Calculated properties

Compound	Space group	System	Theory	Remark	Result	experimental value
MgYScAl	F-43m, No. 216	substitutional calcium on the yttrium site (CaY), site fraction 1/8	optB86b-vdW	-	electronic density of states near the Fermi level (within about 0.4 eV) 0.677 states/eV per atom	-
CuHg2ScSe4	I-4, No. 82	using the CuHg2AlSe4 cell parameters	LDA	-	calculated VBM–CBM gap 0.72 eV	-
SrIr2Zn9	I41/amd	-	r2SCAN	-	ρλ figure of merit along the worst transport axis 20.9 ×10⁻¹⁶ Ω m²	-
ordered CaGe0.75Si0.25B2O6	P-1, No. 2	-	r2SCAN	-	G 77 GPa; Young's modulus of elasticity 196 GPa	-
Ba2ScAg3Sb4	P-4m2, No. 115	-	r²SCAN+rVV10	-	free-carrier plasma frequency 3.58 eV; square root of the mean-square Fermi velocity 5.48 ×10⁵ m/s; ρ0λ product 29.5 ×10⁻¹⁶ Ω m²; minimum unscreened plasma frequency 0.87 eV; maximum plasma frequency 4.34 eV; figure of merit ρλ along the optimal transport axis 21.1 ×10⁻¹⁶ Ω m²	-
hexagonal NdGa2(0001)/indium monoselenide (0001) [P-6m2]	-	-	r²SCAN+rVV10	-	shortest distance across the interface 2.95 Å; potential step due to the interface dipole -1.84 eV	-
ScTiP2	R-3m, No. 166	P = 10 GPa	r2SCAN	-	lowest ω_opt(Γ) (< 0 if imaginary) 228.6 cm-1	-
IrP2	P21/c, No. 14	-	Meep, on r²SCAN+U+rVV10 with the gap of HSE06	-	WGP ER (λ = 193 nm) 26.0 dB; TM transmittance of the wire-grid polarizer at 193 nm 35 %	-
CoPt4Cd	P4/mmm, No. 123	-	r2SCAN	-	unit cell dimension a 2.787 Å; lattice parameter c 11.70 Å; density 17.39 g/cc; avg. NN distance rNN 2.707 Å; average distance between Cd and its 12 nearest neighbours 2.839 Å	-
AgBS2	R3c, No. 161	n-type conduction	HSE06 with spin–orbit coupling	-	largest ratio of power factor to scattering time at 300 K 15 ×10¹⁰ W/(m K² s); largest ratio of power factor to scattering time at 600 K 21 ×10¹⁰ W/(m K² s); largest ratio of power factor to scattering time at 900 K 21 ×10¹⁰ W/(m K² s)	-
CaBiS2Br	C2/m, No. 12	-	HSE06+D3(BJ)	-	calculated direct band gap 2.995 eV	-
V2Co9Ga	P4/mmm, No. 123	-	r2SCAN	-	unscreened Drude plasma frequency ħω_p 3.33 eV; minimum unscreened plasma energy over polarizations 2.09 eV; lowest plasmon frequency 13.82 eV; −ε1/ε2 at 633 nm 0.27; percentage of solar radiation absorbed by an opaque slab 33 %; visible light transmittance of a 10 nm film 12 %	-
Zr3S2Te4	P3m1, No. 156	-	HSE06+D3(BJ)	-	electronic density of states near the Fermi level (within about 0.2 eV) 0.093 states/eV per atom	-
Co2P2O7·2H2O	P21/c, No. 14	-	r²SCAN+U	-	elastic modulus c11 170 GPa; elastic modulus c12 45.2 GPa; elastic modulus c13 45.1 GPa; elastic modulus c22 99.7 GPa; elastic modulus c23 50.3 GPa; elastic modulus c33 129 GPa	-
ZrRhIrPt	Pmmm, No. 47	-	r2SCAN	-	absorptive part of the interband relative permittivity at 0.5 eV 10; absorptive part of the interband relative permittivity at 0.75 eV 31; absorptive part of the interband relative permittivity at 1 eV 40; absorptive part of the interband relative permittivity at 1.25 eV 31; absorptive part of the interband relative permittivity at 1.5 eV 28; absorptive part of the interband relative permittivity at 2 eV 18	-
Nd2AlGe2As4	C2/m, No. 12	-	r2SCAN	4f moments left out	net magnetization 0.00 μB per atom	-
La2Mg4IrAg	Amm2, No. 38	-	r2SCAN	-	elastic modulus c44 17.0 GPa; elastic modulus c55 30.9 GPa; elastic modulus c66 47.5 GPa	-
ordered Rb0.25K0.75F	Cmmm, No. 65	-	r2SCAN	-	electron mass parallel to the c-axis 0.53 m0; electron mass parallel to the b-axis 0.53 m0; a-axis electron effective mass 0.54 m0	-
Ti3Ni5	Ibam, No. 72	-	r2SCAN	-	ε1 at 633 nm 11; ε″(633 nm) 27	-
FrFeVF6	Imma, No. 74	-	HSE06	-	max abs(m) in Fe atomic spheres 3.45 μ_B; max abs(m) in V atomic spheres 1.53 μ_B	-
SnZnCuAgSe₄	I4̄	Ag-site Pr	HSE06	further charges may be stable; 4f levels left out	transition level (+2/0) above Ev 0.62 eV; transition level (+2/0) below Ec 0.17 eV	-
Ca3As4	Fdd2, No. 43	-	r²SCAN+rVV10	-	electron mass parallel to the c-axis 0.26 m0; electron mass parallel to the b-axis 0.28 m0; a-axis electron effective mass 1.1 m0	-
MgBeSn2P4	I-4, No. 82	substitutional oxygen on the phosphorus site (OP)	r²SCAN with HSE06 band edges	-	ZPL energy for electron capture by the 0 charge state 1.00 eV; lattice reorganization energy λ (e⁻ capture, initial q = 0) 0.48 eV; mean energy of the phonons coupled to electron capture by a center of charge 0 28 meV; Huang–Rhys factor (lower bound) for electron capture in the 0 charge state 16.8; classical NMP barrier (e⁻ capture, initial charge state 0) 0.14 eV; PL band maximum ħω_max for radiative capture of a CBM electron in charge state 0 0.52 eV	-
KBaP	F-43m	-	AFQMC	-	compression modulus 26 GPa	-
ZnSn(SO4)3	R3c, No. 161	-	r2SCAN	-	energy above the ground-state hull 0.0 meV per atom; E_coh 4.30 eV/atom; density 3.36 g/cc; formation energy with SOC -1.494 eV/atom	-
Sc6Sn2Sb	P-62m, No. 189	-	r2SCAN	-	ε1 at 633 nm 3.6; ε″(633 nm) 17	-
polar orthorhombic ZrO2	-	substitutional boron on the zirconium site (BZr)	r²SCAN with HSE06 band edges	-	double donor level (+2/+1) above Ev 0.83 eV; double donor level (+2/+1) below Ec 4.67 eV; transition level (+1/-1) above Ev 1.16 eV; transition level (+1/-1) below Ec 4.33 eV	-
LiNiIrO4	Imma, No. 74	-	r²SCAN+U	-	calculated min. direct gap 0.25 eV; calculated Eg (with SOC) 0.00 eV	-
ordered In0.75Ga0.25Te0.5S0.5	F222, No. 22	P = 3 GPa	r2SCAN	-	avg. NN distance rNN 2.771 Å	-
Sr2ZnH6	P-3m1, No. 164	-	HSE06	-	calculated VBM–CBM gap 2.05 eV	-
Ag2SO4	Fd-3m, No. 227	-	r2SCAN	-	E_f -0.94 eV/atom	Ag2SO4 (Fddd): formation enthalpy -716 kJ/mol (298.15 K, evaluated thermochemical table)
Sr3Ga3TaSi2O14	P321	(11-20) surface	r2SCAN	may be polar	E_surf 1.48 J m⁻²	-